Calculated properties

formula & symmetry & system & measured & theory & remark & result \\
\hline
PtInTe4 & C2/m & - & - & r²SCAN+rVV10 & - & work function of the layer 5.10 eV; monolayer thickness excluding van der Waals radii 3.48 Å; bulk layer spacing d 5.55 Å; d_min (interlayer, atom to atom) 3.36 Å \\
ScZrMnAl3 & P-3m1 & - & - & r2SCAN & - & site magnetic moment (max.) 3.50 Bohr magnetons; volume magnetization μ_0M 0.00 T; abs((N_↑ − N_↓)/(N_↑ + N_↓)) at E_F 0.00 %; min(E_non-FM) − E_FM -69 meV per magnetic atom \\
BaMnIrP2 & I-4m2 & - & - & r2SCAN & - & V/N 20.0 Å³/atom \\
MgPSeS2 & C2/m & S-site As (AsS), growth conditions most conducive to defect formation & - & r²SCAN+rVV10 with HSE06 band edges & - & E_form at the VBM (q = +1) 0.98 eV; E_form at the VBM (q = 0) 1.65 eV; E_form at the VBM (q = -1) 3.34 eV \\
C19H14Cl2N2O & P-1 & - & - & r²SCAN+rVV10 & - & main component V_zz of the EFG tensor at O 13.1 ×10²¹ V/m²; quadrupole asymmetry parameter for oxygen 0.32; magnitude of C_Q(O) 8.12 MHz; highest ν_NQR(O) 2.39 MHz \\
Mo2CoRh3Cu2 & C222 & - & - & r2SCAN & - & V/N 13.2 Å³/atom \\
Li2CoSiO4 & Pna21 & - & - & r²SCAN+U & - & largest sphere-integrated spin magnetic moment 2.50 Bohr magnetons; total energy of the lowest non-AM ordering minus that of the lowest AM ordering -3.0 meV per magnetic atom \\
Lu0.9Si0.1O1.55 on a Ge substrate & - & - & - & r2SCAN & a learned potential made the glass; this method failed its lab check & insulator mass density ρ 8.596 g cm⁻³; relative permittivity of the insulating film at optical frequencies 3.506 \\
B3AsSe2 & R3m & - & - & r²SCAN+rVV10, harmonic & - & lowest Γ-point optical phonon frequency (r2SCAN, negative if imaginary) 94 cm⁻¹; r2SCAN frequency of the highest-lying Γ phonon before the LO-TO correction 976 cm⁻¹; lowest cell-doubling phonon frequency (r2SCAN, negative if imaginary) 16 cm⁻¹; largest imaginary phonon frequency (r2SCAN, given as negative, 0 if none) 0 cm⁻¹; upper limit of the r2SCAN phonon spectrum 978 cm⁻¹; centre of gravity of the r²SCAN vibrational density of states 416 cm⁻¹ \\
SbP5 & P21/m & - & - & r2SCAN & - & main component V_zz of the EFG tensor at Sb -11.5 ×10²¹ V/m²; quadrupole asymmetry parameter for antimony 0.89; magnitude of C_Q(Sb) 151 MHz; highest ν_NQR(Sb) 40.7 MHz \\
ordered TiPtS1.5Se2.5 & Pm & neutral S vacancy (VS) (site 1 of 3), 24-atom supercell, referenced to the pure elements & - & BEEF-vdW & doubtful: it includes the strain energy of another functional's geometry & ΔE_f 2.75 eV \\
Y5Mo2O12 & C2/m & - & volume 13.10 Å³/atom (diffraction) & r²SCAN+rVV10 & - & V/N 13.1 Å³/atom \\